Simulation summary

Compound	Symmetry	System	Theory	Remark	Result	experiment
HfO2 with a crystalline TaAlN2 overlayer, interfacial oxygen 4.5 nm⁻²	-	-	DFT-r2SCAN	a learned potential made the glass; this method failed its lab check	effective work function 4.150 eV	-
Ce4S10U	#87	-	DFT-r2SCAN	-	site-resolved magnetic moment (U) 1.77 Bohr magnetons	-
NiAs-type AlAs	P63/mmc	As 3d5/2 core level	DFT-HSE06	-	electron binding energy with the Fermi level taken as zero 39.82 eV	-
K3NaTa4O12	Im-3m	temperature: 300, grain: 20	Boltzmann equation in r²SCAN	-	BTE-calculated mean phonon thermal conductivity κph at room temperature using the r²SCAN functional 6.53 W m⁻¹ K⁻¹; lowest principal lattice thermal conductivity at room temperature from the phonon Boltzmann equation with r2SCAN force constants 6.53 W m⁻¹ K⁻¹; lattice thermal conductivity anisotropy ratio κ_max/κ_min at room temperature (BTE, r2SCAN) 1.00; average frequency-normalised phonon linewidth at room temperature (Boltzmann transport, r2SCAN) 3.09 %; direction-averaged κL (r2SCAN, 300 K, 20 nm grains) 5.3 W m⁻¹ K⁻¹	-
VNi6Cu	P-6m2	-	r²SCAN+SOC	-	μ_orb of V (spins ∥ [120]) -0.006 Bohr magnetons	-
Cu2HgS2SiTe2	#5	Li substituting for Hg, at the defect's most favorable μ limit	r²SCAN with HSE06 band edges	-	defect formation energy with EF halfway between the VBM and CBM -0.09 eV	-
Co2GeO6Sr	#12	-	r²SCAN+U	-	net magnetization 0.00 μB per atom	-
Cu(111) coating on LiF(001)	-	-	r²SCAN+rVV10	this method failed a lab check: a work of adhesion's change between two substrates	reversible work per unit area to separate the interface into two free surfaces 0.36 J/m2; work of adhesion Wad (at most 2γ_metal) 0.36 J/m2; equilibrium contact angle 143 degrees	-
AlOF	Pnma	(101) surface	DFT-r2SCAN	-	surface energy γ 1.06 J/m2	-
cubic Ag2O	Pn-3m	Sr on Ag's site	r²SCAN with HSE06 band edges	further charges may be stable	ε(1+/0) − Ev 0.99 eV; Ec − ε(1+/0) 0.15 eV	-
monolayer MoSSe (Se side down) contacted by IrO2(110)	-	-	r²SCAN+rVV10 with HSE06 band edges	this method failed a lab check: a barrier's change between two contacts, against spectra	φBn 1.78 eV; φBp 0.168 eV	-
Ga2Se4Te	#87	conduction electrons	r²SCAN+SOC	-	Seebeck coefficient at 600 K and a carrier concentration of 1e+18 cm⁻³ -645 μV K⁻¹; Seebeck coefficient at 600 K and a carrier concentration of 1e+19 cm⁻³ -448 μV K⁻¹; Seebeck coefficient at 600 K and a carrier concentration of 1e+20 cm⁻³ -260 μV K⁻¹; Seebeck coefficient at 600 K and a carrier concentration of 1e+21 cm⁻³ -112 μV K⁻¹	-
Al4P6S18	#5	-	r²SCAN+rVV10	-	formation enthalpy -0.63 eV atom⁻¹	-
ordered KTe0.5S1.5	#14	-	r²SCAN+rVV10	-	m*_DOS (electrons) 4.2 m_e; Nc at room temperature 2.2e+20 cm⁻³; E_CB2 − E_CB1 0.00 eV; mh 14 m_e; hole density-of-states effective mass 15 m_e; valence-band effective DOS at room temperature 1.4e+21 cm⁻³	-
La2FeO4	Fmmm	-	DFT-r2SCAN	-	DOS near EF (about ±0.4 eV) 0.272 states/eV per atom; near-EF spin polarization -59.90 %; largest atomic spin magnetic moment 3.315 Bohr magnetons	-
BN	#187	-	HSEsol	-	cell volume per atom 9.4 Å3/atom	BN (F-43m): volume 5.91 Å³/atom (diffraction)
CdCuO4V	#8	-	DFT-PBEsol	-	net magnetization 0.01 μB per atom	-
half-Heusler InLiSi	-	temperature: 300	Boltzmann equation in r²SCAN+rVV10	-	BTE-calculated mean phonon thermal conductivity κph at room temperature using the r²SCAN functional 11.90 W m⁻¹ K⁻¹; lowest principal lattice thermal conductivity at room temperature from the phonon Boltzmann equation with r2SCAN force constants 11.90 W m⁻¹ K⁻¹; lattice thermal conductivity anisotropy ratio κ_max/κ_min at room temperature (BTE, r2SCAN) 1.00; r2SCAN+vdW average phonon linewidth-to-frequency ratio at room temperature 1.6 %; off-diagonal share of the lattice thermal conductivity at room temperature from r2SCAN Boltzmann transport 0.66 %	-
C14H20N6O8S2Zn	P-1	-	DFT-HSE06	-	calculated smallest direct gap 2.87 eV; calculated band gap with SOC 2.84 eV	-
BeK2Se4Si	#70	-	r²SCAN+rVV10 shifted to the HSE06 gap	-	threshold energy for direct absorption of 1 per micrometer 3.60 eV; calculated onset energy in excess of the band gap Eg 0.50 eV; threshold energy for direct absorption of 10 per micrometer 4.48 eV; direct absorption coefficient at 589 nm 0.00 per μm; ideal solar cell efficiency for a 0.5 μm thick absorber with direct absorption only 0.9 %	-
CuNi2Sc2	#15	-	DFT-r2SCAN	-	reflectivity (450 nm) 55 %; reflectivity (550 nm) 54 %; reflectivity (633 nm) 56 %; reflectivity (650 nm) 56 %	-
N5Sc4Zr	#87	-	r²SCAN with the coupling to phonons	-	electronic specific heat coefficient γ calculated with r2SCAN 4.18 mJ/(mol K²)	-
Ir2O5Sr	#6	-	DFT-r2SCAN	the magnetic order is undecided	maximum local moment m_max 0.75 Bohr magnetons; saturation magnetisation μ_0M_s 0.05 T; abs(P(EF)) 19 %; ferromagnetic stabilization energy relative to the lowest competing magnetic order -3 meV per magnetic atom	-
La2MgCu2	P4/mbm	(211) surface	DFT-r2SCAN	-	work function Φ 2.97 eV	-